Simulation summary

[r2SCAN+rVV10] LiPd2Al in I4/mmm, no. 139: calculated band gap = 0.00 eV
[HSE06] MgBeS2 in P-4m2, no. 115: calculated band gap = 4.24 eV
[HSE06] Cu3VO6 in P-1, no. 2: calculated band gap = 1.67 eV
[r²SCAN] Y2Pd4Zn5 in Fmmm, no. 69: calculated band gap = 0.00 eV
[r2SCANh] SnNb2O6 in C2/c, no. 15: calculated band gap = 2.53 eV; vs lab value: optical gap = 2.33 eV (roughly, with about 2.45 eV in most powders from a flux, at an unstated temperature, by diffuse reflectance)
[HSE06] CuAl0.233Sc0.767O2 in P6_3/mmc, no. 194, random solid solution: calculated band gap = 3.59 eV
[HSE06+D3] Hg3AsS4Br in P6_3mc, no. 186: calculated band gap = 2.31 eV; vs lab value: optical gap = 2.43 eV (taken as an indirect gap, at room temperature, from a Tauc plot of absorption, on a single crystal)
[r2SCAN+rVV10] Cr9Te in P4/nmm, no. 129: calculated band gap = 0.00 eV
[r²SCAN] SrAg2Zn2 in P4/nmm, no. 129: calculated band gap = 0.00 eV
[WC] cubic BaTiO3 in Pm-3m: calculated band gap = 1.77 eV; vs lab value: band gap = 3.41 eV (thermal gap from high-temperature equilibrium conductivity (above 600 C), conductivity minimum vs PO2)
[HSE06] TmOI in P4/nmm, no. 129 (remark: 4f levels left out): calculated band gap = 4.27 eV
[HSE06] YbSe2 in P4/nmm, no. 129: calculated band gap = 0.00 eV
[PBEsol] Na3MoO3F3 in R3, no. 146: calculated band gap = 4.01 eV
[HSE06] AmCl5 in P-1: calculated band gap = 2.47 eV
[HSE06+D3] LiYO2 in P4/nmm: calculated band gap = 2.94 eV
[HSE03] CaAu3Sn3 (110) in P2_1/m, no. 11, 8.0 Å thin film: calculated band gap = 0.00 eV